First-principles data

At the DFT-r2SCAN level, Ba5Pt2Tl (I4/mcm) shows an enthalpy of formation of -0.66 eV per atom.

At the r2SCAN+D3(BJ) level, rhombohedral BiI3 shows a conduction-band effective mass of 0.58 m0.

At the HSE06@PBE level, ordered ZnS0.5Se0.5(11-20) surface (P3m1) (film 5.8 angstroms in thickness) shows a surface ionization energy of 6.66 eV.

According to PET-OMat-S (machine-learned potential), Pd (Fm-3m) (+2.25% biaxial strain in (001), no Poisson relaxation) has a total energy per atom referenced to zero strain of 14.81 meV/atom and a direction-averaged in-plane stress σ_ip (positive for tension) of 6.494 GPa.

At the r2SCAN+rVV10 level, K3Pd2AuH7 (P4/mmm) shows a maximum directional plasma frequency ω_p,max of 4.86 eV and a plasma frequency anisotropy (ω_p,max − ω_p,min) of 0.19 eV.

According to PBE0@PBE, BeZnSe2 (P-4m2) has a calculated band gap of 4.23 eV.

According to WC+SOC, YPt5 (P6/mmm) has a calculated band gap of 0.00 eV.

According to DFT-r2SCAN, Li4SnS4 (P222_1) has a net magnetic moment μ of 0.00 Bohr magnetons per atom.

At the PET-MAD-S 1.6 (machine-learned potential) level, AlB2-type ZrB2 (P6/mmm) shows a mean atomic volume of 10.3 Å3/atom. As measured, it has a volume of 10.18 Å³/atom (diffraction).

At the DFT-r2SCAN level, Zr2FeCo2NiSi4 (P-4m2) shows an enthalpy of formation of -0.71 eV per atom.

According to MACE-MPA-0 (machine-learned potential), LiI (Fm-3m) (+1% uniaxial strain along [001]) has a total energy per atom referenced to zero strain of 0.182 meV/atom and a tension-positive uniaxial stress of 0.205 GPa.

According to DFT-PBEsol, ordered Ta0.5Nb0.5Mo (P2/m) has a lowest optical phonon frequency at Γ (imaginary shown as negative) of 147.7 cm⁻¹, an electron-phonon coupling constant λ of 0.310 and an electronic mean free path at T = 300 K of 13.59 nm.